DFT results

NbVF6 (Fm-3m, #225)
functional: r2SCAN
net magnetic moment: 0.00 μB/atom

K3NaO (Pm-3m, #221)
functional: r²SCAN+rVV10
volume: 33.6 Å³/atom

SrMgO2 (P4/mmm, #123)
functional: rigid-ion Morse (force field)
volume: 14.0 Å³/atom

ordered Sn0.75Si0.25O2 (Immm, #71)
functional: SCAN
formation energy: -2.06 eV/atom

KSrBiF6 (Imm2, #44)
functional: HSE06
volume: 16.6 Å³/atom

D022 TiAl3 (I4/mmm), at 3 GPa
functional: PET-OMat-S (machine-learned potential)
lowest optical phonon at the zone centre (negative if imaginary): 207.6 cm⁻¹

cubic double perovskite PMW
functional: MACE-MPA-0 (machine-learned potential)
volume: 13.2 Å³/atom
expt.: Pb2MgWO6 (Pnma): volume 12.88 Å³/atom (diffraction)

KLiCrO4 (P63, #173)
functional: r2SCAN
computed least direct gap: 3.30 eV

K2BaAg2(CN)4 (I-4m2, #119)
functional: r2SCAN
density: 2.98 g/cm³
energy above competing phases: 520 meV/atom
cohesive energy: 4.54 eV/atom

β-carborundum
functional: PBEsol
lattice constant a: 4.359 Å
density: 3.215 g/cm³
mean distance to the nearest neighbour: 1.888 Å
mean distance from Si to its 4 nearest neighbours: 1.888 Å
expt.: a = 4.36 Å (β (cubic)), density 3.16 g/cm³ (β)

Hf4OS (P63/mmc, #194)
functional: r2SCAN
net magnetic moment: 0.00 μB/atom

KSn2SbTe4 (C2/m, #12)
functional: r²SCAN, of the electrons alone
birefringence: 1.053
refractive index: 4.611

BiSb3Te6 (Cm, #8), atomically thin sheet, 1 ML
functional: MACE-MPA-0+D3(BJ) (machine-learned potential)
cleavage energy: 0.50 J/m2

ordered SnS1.75Se0.25 (R3m, #160), Ga-for-Sn substitution (Ga_Sn) (next to 6 S), 1 out of 8
functional: PBE+D3(BJ)
remark: doubtful
net spin moment of the cell: 0.360 μB
largest spin moment on one atom: 0.036 μB

LiIn3P2S2 (P-4m2, #115)
functional: r²SCAN+rVV10 with independent particles and r²SCAN+rVV10's gap, where absorption reaches 1 per μm
photon energy at which absorption reaches 1 per μm: 1.55 eV

D022 tantalum trialuminide, -3.6% equibiaxial strain in (110)
functional: EAM (force field)
lowest optical phonon at the zone centre (negative if imaginary): 117.7 cm⁻¹

CsAgPO4 (Cmme)
functional: r2SCAN
net magnetic moment: 0.00 μB/atom

Cs3CuGe4 (Pmmn, #59), temperature: 300
functional: r2SCAN
share of the heat-carrying phonons' scattering that is by four-phonon collisions at 300 K by the Boltzmann equation in r2SCAN: 18 %
free path beyond which half of the heat is carried at 300 K by the Boltzmann equation in r2SCAN: 5.6 nm

copper dialuminide (P-3m1, #164)
functional: r2SCAN
resistivity from phonons at 300 K (in the basal plane): 4.097 μΩ cm
resistivity from phonons at 300 K (along c): 7.911 μΩ cm
electron-phonon coupling constant λ: 0.266
electrons' mean free path at 300 K: 22.46 nm
expt.: CuAl2 (I4/mcm): resistivity 6.5 μΩ cm (295 K)

Ag3Pb (Pm-3m)
functional: LAK
volume: 22.7 Å³/atom

Cs2Sn2Se5 (I-42m, #121)
functional: r²SCAN+rVV10
net magnetic moment: 0.00 μB/atom

Lu2PdN2 (P4/nmm, #129)
functional: r2SCAN
density: 11.60 g/cm³
cohesive energy: 6.02 eV/atom
states at Fermi level: 0.19 per eV per atom

Ta2Si (I4/mcm), +3% biaxial strain in the (110) plane
functional: r2SCAN
phonon-limited resistivity at 300 K: 45.8 μΩ cm
expt.: unstrained Ta2Si (I4/mcm): resistivity 124 μΩ cm (293 K)

ordered Hg0.5Cd0.5Se0.5Te0.125S0.375 (Imm2, #44)
functional: Stillinger-Weber (force field)
shear modulus (Hill average): 25.68 GPa
Young's modulus (Hill average): 66.70 GPa
highest zone-centre vibration of the computed cell: 345.7 cm⁻¹
energy of mixing from HgCdSeTe and HgCdSeS in the Pmm2 structure: 10.12 meV/atom